Computed values

RhPS (P2_13) by DFT-r2SCAN -> distance to the convex hull 17 meV per atom, cohesive energy of the solid 4.78 eV/atom, ρ 6.07 g/cm^3 [experiment: RhPS (pyrite type): density 6.14 g/cm³ (298 K, X-ray density)]
2H-GaP, -2.25% biaxial strain in the (11-20) plane by DFT-r2SCAN -> a 3.789 Å, lattice parameter c 6.193 Å, ρ 4.269 g/cm^3, mean NN distance 2.324 Å, minimum first-shell distance around P 2.324 Å, longest P bond length in the first coordination shell 2.343 Å [experiment: GaP (P63mc): a = 3.842, c = 6.335 Å (nanostructure, synchrotron X-ray diffraction); unstrained GaP (zinc blende, F-43m): density 4.138 g/cm³]
InPtSi (Pnma) by MACE-MPA-0 (machine-learned potential) -> lowest zone-centre optic mode frequency (negative when imaginary) 43.59 cm⁻¹
Fm-3m RbF(100) on Pmc21 AlInN2(100) [wurtzite (11-20)] by r2SCAN+rVV10 -> interfacial work of separation 1.09 J/m2, minimum atom–atom distance between film and substrate 1.90 Å, interface dipole barrier -5.84 eV
Hf3Sn (Pm-3n) by DFT-r2SCAN -> DOS within ~0.4 eV of EF 1.052 states/eV per atom
β-TiFeH (Pmma) by DFT-r2SCAN -> Curie point 724 K, mean-field critical temperature 880 K, Weiss constant θ 880 K, width of the magnon spectrum 719 meV
Na4Sc3TcO8 (R-3m) by DFT-r2SCAN -> average electron effective mass 6.00 m₀
AlB4As5 (Imm2) by DFT-PBEsol -> atomic volume 15 Å3/atom
AgInGeSe4 (I-4) by r2SCAN with spin–orbit coupling -> intrinsic Seebeck coefficient at 900 K -551 μV/K
WC-type TaN, gap: HSE06, wavelength: 365, period: 100, width: 30, height: 225 by r2SCAN, with independent particles -> film refractive index at 365 nm 3.94, Im(ñ) of the film at 365 nm 1.97
6H-perovskite Ba3CaRu2O9 by DFT-r2SCAN -> average Bader charge of Ba 1.62 e, average Bader charge of Ca 1.56 e, average Bader charge of Ru 2.05 e, average Bader charge of O -1.17 e
K2SrCdSb2 (Pmc21) by r2SCAN+rVV10 and r2SCAN -> frequency of the strongest IR mode 124 cm⁻¹, infrared intensity IIR of the strongest IR-active phonon 256 km/mol, total IR intensity 840 km/mol, highest polar LO phonon frequency 168 cm⁻¹
CoPt2Cu3 (Pmmm), +1.5% biaxial strain in the (001) plane by DFT-PBEsol -> a 2.716 Å, lattice parameter b 3.616 Å, lattice parameter c 7.814 Å, ρ 13.84 g/cm^3, mean NN distance 2.546 Å, minimum first-shell distance around Cu 2.479 Å
Sr2Pt3Ge (R-3m) by DFT-r2SCAN -> ε2 at 0.5 eV excluding the intraband (Drude) term 76, ε2 at 0.75 eV excluding the intraband (Drude) term 50, ε2 at 1 eV excluding the intraband (Drude) term 34, ε2 at 1.25 eV excluding the intraband (Drude) term 26, ε2 at 1.5 eV excluding the intraband (Drude) term 16, ε2 at 2 eV excluding the intraband (Drude) term 13
Ga4PBiSb2 (R3m) by DFT-PBEsol -> formation energy per atom -0.1 eV/atom
CaBi2O4 (C2/c), point defect N_O, site 8f at 0.22 0.18 0.16 by r2SCAN with HSE06 band edges -> emission FWHM at 300 K for electron capture in charge state 0 0.54 eV
SrSc2Pt9 (R-3m) by DFT-r2SCAN -> Drude plasma frequency 3.57 eV, root mean square (RMS) electron velocity on the Fermi surface 3.26 ×10⁵ m/s, product of resistivity and mean free path 13.6 ×10⁻¹⁶ Ω m², ωp,min 2.54 eV, largest intraband plasma frequency 3.99 eV, ρλ along the most favorable axis 11.3 ×10⁻¹⁶ Ω m²
Cs3OsO5 (Cmcm) by r2SCAN shifted to the HSE06 gap -> static index of refraction (electronic only) 1.95, high-frequency relative permittivity 3.82, n at 589 nm 2.01, double refraction at long wavelengths 0.198, Δn at 589 nm 0.305, E_onset (direct absorption, α = 1/μm) 1.63 eV
Sc3PS2 (P-3m1) by DFT-r2SCAN -> L* 48, colour parameter a* 0.00, CIELAB b* -14, colour coordinate C* (CIELAB) 14
Ca4AgAu3 (Pmm2) by DFT-r2SCAN -> N_3d(EF) of Ca in states/(eV·Ca atom) 0.56, N_4d(EF) of Ag in states/(eV·Ag atom) 0.031, N_5d(EF) of Au in states/(eV·Au atom) 0.043
Sr2Ni4InSb3 (P-4m2), (001) facet, a half layer of Sr termination above Sb and, on the other side, a half layer of Sr termination above Ni by DFT-r2SCAN -> mean surface energy γ 1.11 J/m2, average isotropic surface stress (positive = tensile) -0.1 N/m
ScIBr (P2_1/m), 2D slab, 1 layer by r2SCAN+D3(BJ) -> work function Φ 3.3 eV
KNa3Ag2P2 (Pm) by DFT-r2SCAN -> distance to the convex hull 26 meV per atom, cohesive energy of the solid 2.48 eV/atom, ρ 3.43 g/cm^3
Sn2P3O10 (P21/m) by DFT-r2SCAN -> Drude plasma frequency 1.26 eV, root mean square (RMS) electron velocity on the Fermi surface 2.69 ×10⁵ m/s, product of resistivity and mean free path 86.7 ×10⁻¹⁶ Ω m², ωp,min 0.09 eV, largest intraband plasma frequency 2.16 eV, ρλ along the most favorable axis 29.7 ×10⁻¹⁶ Ω m²